First-principles data

r²SCAN+rVV10 gives C4H4Li2O6 (space group Cc) a modulus of elasticity in shear of 16.5 GPa, an E of 42.6 GPa, a Poisson's ratio of 0.29, a D_calc of 1.88 g/cm³, a hydrostatic bulk modulus of 29.1 GPa and an AU of 1.4.
r²SCAN predicts that tetragonal RuZn4 (space group I4/m, #87) has a modulus of elasticity in shear of 52 GPa and an E of 139 GPa.
r²SCAN predicts that NaCoPtO4 (space group P4122) has a modulus of elasticity in shear of 52 GPa and an E of 141 GPa.
r²SCAN gives tetragonal Cr3Fe2N (space group P4_12_12, #92) a modulus of elasticity in shear of 97.1 GPa, an E of 233 GPa, a Poisson's ratio of 0.20, a D_calc of 7.02 g/cm³, a hydrostatic bulk modulus of 130 GPa and an AU of 0.36.
r²SCAN gives hexagonal TiTe (space group P6_3/mmc, #194) a modulus of elasticity in shear of 44.9 GPa, an E of 107 GPa, a Poisson's ratio of 0.20, a D_calc of 6.29 g/cm³, a hydrostatic bulk modulus of 55.2 GPa and an AU of 1.2.
r²SCAN+rVV10 predicts that Sr2IrC (space group Immm) has a modulus of elasticity in shear of 21.5 GPa, an E of 54.6 GPa, a Poisson's ratio of 0.27, a D_calc of 5.38 g/cm³, a hydrostatic bulk modulus of 25.7 GPa and an AU of 13.
r²SCAN gives orthorhombic Lu2FeB6 (space group Pbam, #55) a modulus of elasticity in shear of 202 GPa, an E of 460 GPa, a Poisson's ratio of 0.14, a D_calc of 8.99 g/cm³, a hydrostatic bulk modulus of 211 GPa and an AU of 0.09.
In experiments on Ca3Al2Si3O12 (Ia-3d), the shear modulus is 108.9 GPa (cubic garnet, single crystal, Brillouin spectroscopy), the Poisson's ratio is 0.24 (grossular, isotropic mean value for mineral), the density is 3.594 g/cm³ (garnet, given as specific gravity) and the bulk modulus is 167.8 GPa (grossular garnet, 300 K, adiabatic). r²SCAN predicts that Ca3Al2Si3O12 (space group Ia-3d) has a modulus of elasticity in shear of 109 GPa, an E of 269 GPa, a Poisson's ratio of 0.24, a D_calc of 3.60 g/cm³, a hydrostatic bulk modulus of 171 GPa and an AU of 0.01.
r²SCAN predicts that MgAuSb (space group F-43m) has a modulus of elasticity in shear of 28.4 GPa, an E of 76.0 GPa, a Poisson's ratio of 0.34, a D_calc of 8.38 g/cm³, a hydrostatic bulk modulus of 79.4 GPa and an AU of 0.80.
r²SCAN+rVV10 gives Y4BiTe3 (space group Pm-3m) a modulus of elasticity in shear of 32 GPa and an E of 83 GPa.
r²SCAN+rVV10 gives orthorhombic Hf3InN (space group Cmcm, #63) a modulus of elasticity in shear of 87 GPa and an E of 220 GPa.
r²SCAN+rVV10 gives tetragonal BaTiSe2S (space group P4/mmm, #123) a modulus of elasticity in shear of 36.4 GPa, an E of 93.6 GPa, a Poisson's ratio of 0.28, a D_calc of 5.11 g/cm³, a hydrostatic bulk modulus of 72.0 GPa and an AU of 0.11.